The ionization energy is 6.03 eV for Pu and 9.79 eV for As.